{"compound": "Y2NiZn16", "space_group": "R3m", "method": "r2SCAN", "energy above hull (E_hull) [meV per atom]": 25, "cohesive energy Ec [eV per atom]": 2.20, "N(EF) [per eV per atom]": 0.35, "bare electronic specific heat coefficient γ [mJ/(mol K²)]": 16.0, "density [g/cm^3]": 7.36}
{"compound": "Zr2Ni", "space_group": "C2/m", "method": "r2SCAN", "energy above hull (E_hull) [meV per atom]": 16, "cohesive energy Ec [eV per atom]": 5.63, "N(EF) [per eV per atom]": 0.95, "bare electronic specific heat coefficient γ [mJ/(mol K²)]": 6.69, "density [g/cm^3]": 7.10, "lab value": "Zr2Ni (CuAl2 type, I4/mcm): Sommerfeld coefficient = 14.55 mJ/(mol K²); Zr2Ni (I4/mcm): density = 7.234 g/cm³ (single crystal, 293 K)"}
{"compound": "Cu2SnS3", "space_group": "Cc", "method": "r2SCAN", "energy above hull (E_hull) [meV per atom]": 19, "cohesive energy Ec [eV per atom]": 3.74, "N(EF) [per eV per atom]": 0.006, "bare electronic specific heat coefficient γ [mJ/(mol K²)]": 0.078, "density [g/cm^3]": 4.74, "formation energy per atom including spin-orbit coupling [eV per atom]": -0.419, "lab value": "density = 4.708 g/cm³ (monoclinic, X-ray density), formation enthalpy = -264 kJ/mol (from its formation enthalpy from sulphides)"}
{"compound": "Sc8Se", "space_group": "P-62m", "method": "r2SCAN", "energy above hull (E_hull) [meV per atom]": 12, "cohesive energy Ec [eV per atom]": 4.26, "N(EF) [per eV per atom]": 1.09, "bare electronic specific heat coefficient γ [mJ/(mol K²)]": 23.04, "density [g/cm^3]": 3.47}